We ran r2SCAN, quasi-harmonic to first order, at constant pressure on chalcopyrite lithium indium disulfide (LiInS2) and found that its r2SCAN-calculated heat capacity Cp at 300 K is 89.2 J/(mol K). In experiments on LiInS2 (orthorhombic wurtzite-type (beta-NaFeO2 type), Pna21), the heat capacity is 92.92 J/(mol K) (300 K, calorimetry with Al2O3 reference).

When Al9Re3Pa2 (Cmcm, #63) is calculated with r2SCAN, quasi-harmonic to first order, at constant pressure, with the electrons' part, if any, the r2SCAN-calculated heat capacity Cp at 300 K is 319 J/(mol K).

We ran r2SCAN, quasi-harmonic to first order, at constant pressure on NbKS2 (P63/mmc, #194) and found that its r2SCAN-calculated heat capacity Cp at 300 K is 90.0 J/(mol K).

We ran r2SCAN, quasi-harmonic to first order, at constant pressure on TcWSb (F-43m, #216) and found that its r2SCAN-calculated heat capacity Cp at 300 K is 71.1 J/(mol K).

We ran r2SCAN, quasi-harmonic to first order, at constant pressure, with the electrons' part, if any on SnPd6MgB (F-43m, #216) and found that its r2SCAN-calculated heat capacity Cp at 300 K is 215.1 J/(mol K).

We ran r2SCAN+rVV10, quasi-harmonic to first order, at constant pressure on SnCdNa2S4 (I-42m, #121) and found that its r2SCAN-calculated heat capacity Cp at 300 K is 195.2 J/(mol K).

We ran r2SCAN, quasi-harmonic to first order, at constant pressure, with the electrons' part, if any on LiNaF2 (Fd-3m, #227) and found that its r2SCAN-calculated heat capacity Cp at 300 K is 93.2 J/(mol K).

We ran r2SCAN, quasi-harmonic to first order, at constant pressure on Re2WTi (Fm-3m, #225) and found that its r2SCAN-calculated heat capacity Cp at 300 K is 94.0 J/(mol K).

When Ag2Te (P212121) is calculated with r2SCAN+rVV10, quasi-harmonic to first order, at constant pressure, the r2SCAN-calculated heat capacity Cp at 300 K is 75.9 J/(mol K). Experiment gives Ag2Te (P21/c) a heat capacity of 87.5 J/(mol K) (298 K).

When AlB2-type titanium diboride (TiB2) is calculated with r2SCAN, quasi-harmonic to first order, at constant pressure, the r2SCAN-calculated heat capacity Cp at 300 K is 44.4 J/(mol K). Experimentally, TiB2 (P6/mmm) has a heat capacity of 44.76 J/(mol K) (ceramic, 298.15 K, hot pressed, 0.97 wt% C).

When CuNi7P16 (P-1, #2) is calculated with r2SCAN, quasi-harmonic to first order, at constant pressure, with the electrons' part, if any, the r2SCAN-calculated heat capacity Cp at 300 K is 504 J/(mol K).

We ran r2SCAN, quasi-harmonic to first order, at constant pressure, with the electrons' part, if any on CaFe2O4-type Ho2BaO4 and found that its r2SCAN-calculated heat capacity Cp at 300 K is 151.2 J/(mol K).